Simulation summary

r2SCAN shifted to the HSE06 gap predicts that K2SrV4O12 (P4/nbm) has a direct optical absorption onset E_onset at 1 μm⁻¹ of 4.70 eV, a calculated blueshift of the absorption onset from the bandgap of 0.10 eV, a direct optical absorption onset E_onset at 10 μm⁻¹ of 4.77 eV, an α_direct at λ = 589 nm of 0.00 per μm and an ideal PCE at 0.5 μm absorber thickness (direct transitions only) of 0.0 %.

DFT-r2SCAN gives Li3ZnAl2 (P2_1/m) a V/N of 15 Å^3/atom.

DFT-r2SCAN predicts that Zr3Al2Si (Fddd) has a calculated energy gap of 0.0 eV.

r2SCAN+U gives Cs2ZnMnF6 (Fm-3m) a formation energy relative to the convex hull of 22 meV/atom and a ρ_calc of 5.33 g/cm3.

r2SCAN+rVV10 predicts that Li2In2Te3Se (C2) has a V/N of 31 Å^3/atom.

DFT-r2SCAN predicts that Sr-åkermanite (Sr2MgSi2O7) has a bulk modulus K of 95 GPa. As measured, it has a bulk modulus of 107 GPa (high-pressure synchrotron X-ray diffraction).

PBEsol+DMFT gives Rh6CuNiAl4 (I4/mmm) (-2.25% biaxial strain in the (100) plane) a highest long-lived on-site d-electron moment in the paramagnetic (PM) phase of 0.741 μB and a maximum instantaneous local moment of a d shell of 1.146 μB.

DFT-HSE06 gives AuAsS (Pca2_1) a calculated E_g^dir of 1.18 eV, a calculated E_g^SOC of 0.86 eV and a calculated minimum direct band gap with spin-orbit coupling of 1.09 eV.